NpAg2Se3 in P31m, no. 157 / r²SCAN+rVV10 shifted to the HSE06 gap / computed excess of the optical onset over the energy gap: 0.03 eV / direct absorption onset at α = 10 μm⁻¹: 2.04 eV / direct absorption coefficient at 589 nm: 12 per μm / ideal PCE at 0.5 μm absorber thickness (direct transitions only): 28.3 %
SnGaBaH in P3m1, no. 156, hole carriers / r²SCAN + SOC (remark: The undoped crystal's own electrons and holes change the coefficient by 10 μV/K or more up to 10¹⁸ per cm³ at 600 K and up to 10¹⁹ at 900 K, and the second set's often at heavier doping and lower temperature too. Those values hang on the gap, and on giving electrons and holes the same relaxation time. r2SCAN usually makes a gap too narrow. HSE06 gives these bands a gap of 0.69 eV) / S (300 K, doping 1e+18 cm⁻³): 243 uV/K / S (300 K, doping 1e+19 cm⁻³): 112 uV/K / S (300 K, doping 1e+20 cm⁻³): 62 uV/K
Pt3Ir in P4/nmm, no. 129 / r²SCAN / mean interband ε″ (800–2500 nm): 79
BaMg5Sb4 in P-3m1, holes / r²SCAN + SOC (remark: The undoped crystal's own electrons and holes change the coefficient by 10 μV/K or more up to 10¹⁸ per cm³ at 600 K and up to 10¹⁹ at 900 K, and the second set's often at heavier doping and lower temperature too. Those values, of which some even have their sign reversed, hang on the gap, and on giving electrons and holes the same relaxation time. r2SCAN usually makes a gap too narrow. HSE06 gives these bands a gap of 0.65 eV) / (S²σ/τ)_max at T = 300 K: 3.1 ×10¹⁰ W/(m K² s) / (S²σ/τ)_max at T = 600 K: 9.1 ×10¹⁰ W/(m K² s)
CsNaTiS3 in C2/c / r²SCAN+rVV10 / electron effective mass along a direction 20° from [101]: 0.60 m₀ / electron effective mass along a direction 17° from [10−1]: 1.1 m₀ / b-axis electron effective mass: 20 m₀
Ir5MoNb4 in P4/mmm, no. 123 / r²SCAN / real permittivity ε′ at 633 nm: 12 / Im(ε) at 633 nm: 27
SnCuPt6 in P4/mmm, no. 123 / r²SCAN / mean Bader atomic volume of platinum: 16.6 Å3 / mean Bader atomic volume of copper: 10.1 Å3 / mean Bader atomic volume of tin: 13.2 Å3
amorphous Ge7Sb10Se83 / r²SCAN+rVV10 (remark: a learned potential made the glass; its conductivities tend to be high) / glass-limit thermal conductivity at 300 K from Cahill's formula: 0.24 W/mK / high-temperature minimum thermal conductivity (Cahill model): 0.24 W/mK / longitudinal speed of sound: 2.08 km/s / shear wave speed: 1.09 km/s
Yb2Cu3Te4O12Cl4 in P-1, no. 2 / r²SCAN+rVV10 / energy above hull (E_hull): 0.0 meV atom⁻¹ / cohesion energy: 4.24 eV/atom / density ρ: 5.91 g/cm3 / formation energy E_f calculated with spin–orbit coupling (SOC): -1.585 eV/atom
Cu2Y3Ge4 in C2/m, no. 12 / r²SCAN / incompressibility: 94 GPa
Sc3Gd2Rb5O10 in P2/c, no. 13 / an estimate of Ce³⁺'s light (r²SCAN+U ΔSCF and a learned potential's force constants) / estimated Stokes shift of the Ce³⁺ emission: 0.34 eV / est. emission FWHM per band (Ce³⁺ doublet, 300 K): 257 meV
monolayer MoSe2 on Ti(0001) / r²SCAN+rVV10 / ideal work of separation (unrelaxed): 1.863 J/m^2 / interface distance d: 2.301 Å / contact work function: 4.652 eV / VL shift on addition of the two-dimensional layer: -0.151 eV
Sr2AgGa in Amm2 / GGA-PBEsol (remark: without LO-TO splitting) / ω_max(Γ): 151 1/cm
PtRb4As2 in R-3m, no. 166 / DFT-LDA / softest optical mode frequency at q = 0 (negative if unstable): 42.74 1/cm
Pd4Mg2ScCa in R-3m, no. 166 / r²SCAN / product of resistivity and electron mean free path along the least favourable axis: 13.4 ×10⁻¹⁶ Ω m²
HfSiO4 in I41/amd, interstitial Al / r²SCAN with HSE06 band edges / ZPL (h⁺ capture at q = 0): 6.20 eV / mean phonon energy of the q → q + 1 hole-capture transition with q = 0: 74 meV / emission maximum assuming radiative hole capture by a center of charge 0: 5.18 eV
double perovskite IrLuSr2O6 / r²SCAN / plasma frequency: 1.73 eV / RMS Fermi velocity: 2.12 ×10⁵ m/s / resistivity–mean free path product (ρλ): 38.7 ×10⁻¹⁶ Ω m² / minimum plasma energy ħω_p: 1.64 eV / largest principal plasma frequency: 1.82 eV / ρλ product along the best axis: 35.1 ×10⁻¹⁶ Ω m²
Sr6PN2Cl3 in C2/m / r²SCAN+rVV10 shifted to the HSE06 gap / RI (λ = 589 nm, ⊥ ab plane): 2.26 / refractive index along the b axis at 589 nm: 2.30 / refractive index along the a axis at 589 nm: 2.30
rhombohedral SbI3, Cr incorporated on the Sb sublattice, Δμ from equilibrium with the host's decomposition products / r²SCAN+rVV10 with HSE06 band edges / E_form at the VBM (q = 0): 0.22 eV / E_form at the VBM (q = -1): 1.66 eV / E_form at the VBM (q = -2): 4.03 eV / E_form at the VBM (q = -3): 6.65 eV
Al4CuPdCa2 in Amm2, no. 38 / PET-MAD-S 1.6 (machine-learned potential) / softest optical mode frequency at q = 0 (negative if unstable): 109.1 1/cm
ZrPdIn2 in Cmcm / r²SCAN / formation energy per atom: -0.48 eV/atom
amorphous Al50Si50 oxynitride with 8% N / r²SCAN with HSE06's shift (remark: a learned potential made the glass) / computed Tauc gap: 5.927 eV / optical constant n at 633 nm: 1.602
ordered Ba0.5Sr0.5 in Pm-3m, no. 221 / r²SCAN / C44: 9.49 GPa / Poisson's ratio (Hill): 0.268 / polycrystalline longitudinal sound velocity: 2.341 km/s / isotropic aggregate V_S: 1.318 km/s / Debye temperature Θ_D from the average sound velocity: 111.2 K
Zn3LiKO4 in Cm, no. 8 / r²SCAN / CBM effective mass: 0.32 m₀
Bi2Ge3Te6 in R-3m, no. 166 / r²SCAN+rVV10 / CBM effective mass: 0.27 m₀
AlAu3Pd in C2/m, no. 12 / r²SCAN / n(Pd 4d) per atom summed over filled states: 9.4 / band center ε_4d − E_F of occupied Pd states: -2.94 eV / n(Au 5d) per atom summed over filled states: 9.7 / band center ε_5d − E_F of occupied Au states: -4.76 eV / n(Al 3p) per atom summed over filled states: 2.4 / band center ε_3p − E_F of occupied Al states: -4.72 eV
Ni2SrO4 in P21/m, no. 11 / r²SCAN+U / asymptotic Curie temperature: 1.8 K
RuCoCrSi in F-43m, no. 216 / r²SCAN / n(Cr 3d) per atom summed over filled states: 5.0 / band center ε_3d − E_F of occupied Cr states: -2.28 eV / n(Co 3d) per atom summed over filled states: 7.9 / band center ε_3d − E_F of occupied Co states: -2.23 eV / n(Ru 4d) per atom summed over filled states: 7.5 / band center ε_4d − E_F of occupied Ru states: -3.35 eV
AgAsO3 in R-3, no. 148 / r²SCAN / net magnetization: 0.00 μB/atom
Hf5Pt3 in P-4m2, on the lattice of Ti5Pt3 / GGA-PBEsol / DOS near E_F (about ±0.2 eV): 0.544 states/eV per atom
Hf2N2Se in Immm, no. 71 / r²SCAN / V/N: 17.5 Å^3/atom
tetragonal InGaP2 (112) [zincblende (110)]/tetragonal HgCdTe2 (100) [zincblende (110)] interface / r²SCAN+rVV10 / work of separation: 0.57 J/m^2 / shortest interatomic distance across the interface: 2.47 Å / interface dipole potential step ΔV: 0.25 eV